According to r²SCAN+U, Cr12 O17 (C2) has a formation energy per atom of -2.3 eV atom⁻¹.
At the DFT-r2SCAN level, CaYIrRh3 (R3m) shows a formation energy per atom of -0.7 eV atom⁻¹.
According to r²SCAN+rVV10 with HSE06 band edges, tetragonal AlInP2(100) [zincblende (110)] covered by cubic YbHg(110) (remark: this method failed a lab check: a barrier's change between two metals on one substrate) has an electron injection barrier of 1.00 eV and a hole injection barrier of 1.19 eV.
According to r²SCAN+rVV10, orthorhombic NiSi(011) covered by cubic Ta(110), fit 4 has an interface separation energy of 4.04 J m-2, a closest atomic contact across the interface of 2.42 Å and a contact potential of 0.199 eV.
According to DFT-HSE06, Cl2 F2 Tl2 Zn1 (C2/m) has a computed smallest direct gap of 4.56 eV, a computed band gap in the presence of spin-orbit coupling of 4.30 eV and a computed SOC-corrected minimum direct gap of 4.41 eV.
At the r²SCAN+rVV10 level, S1 Se1 W1 (P3m1) (33% unlike-species pairs, P3m1 ordering) shows a computed energy gap of 0.8 eV. In experiments on S1 Se1 W1 (R3m), the optical gap is 1.77 eV (film, 1 layer, 295 K, micro-photoluminescence peak).
At the r²SCAN+rVV10 with dielectric-dependent hybrid r²SCAN band edges level, F-43m SiC(111)A on F-43m GaN(111)B, fit 4 (remark: not checked against measurements) shows a VBO (SiC − GaN) of 1.34 eV and a CBO (SiC − GaN) of 0.45 eV. As measured, the interface of SiC with GaN has a valence band offset of 1.02 eV (in size, on 6H-SiC, type-II) and a conduction band offset of 0.62 eV (in size, on 6H-SiC, type-II).
According to DFT-PBEsol, Cl2 Fe2 O1 S2 Sr2 (I4/mmm) (uniaxial [001] strain of +1%) has a net magnetic moment μ of 0.9 μB per atom.
According to r²SCAN+rVV10, Ac1 Br1 Cl1 H1 (R3m) has an exfoliation energy of 11.5 meV Å⁻², an E_exfol/atom of 45 meV/atom and an electrostatic potential step across the monolayer of 0.19 eV.
According to r²SCAN+rVV10, P-3m1 Sc2C(0001) on I41/amd YPO4(100) (remark: this method failed a lab check: work of separation) has an interface separation energy of 1.31 J m-2.
At the r²SCAN+U level, Fe1 Ge2 O7 Y1 (C2/m) shows a maximum integrated spin magnetization within an atomic sphere of 4.01 Bohr magnetons.
At the r²SCAN+rVV10 level, hexagonal Ru(10-11) covered by orthorhombic Ag3Sn(100) shows an interface separation energy of 3.16 J m-2, a closest atomic contact across the interface of 2.62 Å and a contact potential of -0.506 eV.
At the DFT-HSE06 level, a complex of an As vacancy and As-site Te in GaAs (gallium(III) arsenide) (remark: the host may rearrange around Te_As–v_As(0); Te_As–v_As can rearrange into a lower defect; shallow levels aren't counted) shows a lowest stable charge state q_min of 0 e.
At the M11-L level, K1 P1 S2 (P-3m1) shows a strong-absorption edge at α = 10 × 10⁴ cm⁻¹ of 1.784 eV, a reflectance R at λ = 589 nm of 40.97 %, an index of refraction n for 589 nm light of 4.468, an absorption index k at 589 nm of 0.616, an index of refraction n for 193 nm light of 0.791 and an absorption index k at 193 nm of 1.467.
At the PET-OMat-S (machine-learned potential) level, Al3 Ga1 P1 Sb3 (Cm) shows a lowest optical phonon frequency at Γ (imaginary shown as negative) of 46.86 1/cm.
At the r²SCAN+U shifted to the HSE06 gap level, Cs2 O12 U3 W1 (C2/m) shows a refractive index (589 nm, 10° from c) of 2.04, a refractive index n for 589 nm light polarised nearly normal to the b–c plane of 2.05 and a refractive index along the b axis at 589 nm of 2.06.
At the r²SCAN+rVV10 level, R-3c Al2O3(01-12) on P212121 Ag2SiO3(010) shows an interface separation energy of 1.11 J m-2, a closest atomic contact across the interface of 1.79 Å and an interface dipole barrier of 0.30 eV.
According to DFT-r2SCAN, BaAu3Ga (P4/nmm) has an ε1 at 633 nm of -0.40 and an absorptive part ε2 of the complex permittivity for 633 nm light of 11.
According to DFT-r2SCAN, Al1 B1 Fe1 (Pmma) has a N_3d(EF) of Fe in states/(eV·Fe atom) of 0.69, a N_3p(EF) of Al in states/(eV·Al atom) of 0.062 and a N_2p(EF) of B in states/(eV·B atom) of 0.15.
At the DFT-r2SCAN level, Ti4Ir3Cu (Fmmm) shows a CIELAB lightness L* of 75, an a* coordinate in CIELAB color space of 4, a CIELAB b* (+ yellow, − blue) of 3 and a colour coordinate C* (CIELAB) of 5.
According to DFT-r2SCAN, In5 Rh1 Zr1 (P4/mmm) has a plasma frequency along the a axis of 5.5 eV and a Drude plasma energy ħω_p in the c direction of 3.6 eV.
According to DFT-r2SCAN, Al7 Co2 Ga3 Zr2 (I4mm) has a modulus of elasticity in shear of 78 GPa and a Young's modulus E of 192 GPa.
At the DFT-r2SCAN level, Ir2 Ni1 V1 (P4/mmm) shows a V 3d electron count per atom (filled states) of 3.8, a centre of gravity of the occupied V 3d states with respect to the Fermi energy of -2.98 eV, a Ni 3d electron count per atom (filled states) of 8.7, a centre of gravity of the occupied Ni 3d states with respect to the Fermi energy of -2.43 eV, an Ir 5d electron count per atom (filled states) of 7.9 and a centre of gravity of the occupied Ir 5d states with respect to the Fermi energy of -3.84 eV.
According to DFT-r2SCAN, a random alloy of Sr4Ir0.25Rh0.75O6 (R-3c) has an average magnitude of the local Rh spin moment (atomic spheres) of 0.37 Bohr magnetons, an average magnitude of the local Ir spin moment (atomic spheres) of 0.80 Bohr magnetons and an average magnitude of the local O spin moment (atomic spheres) of 0.06 Bohr magnetons.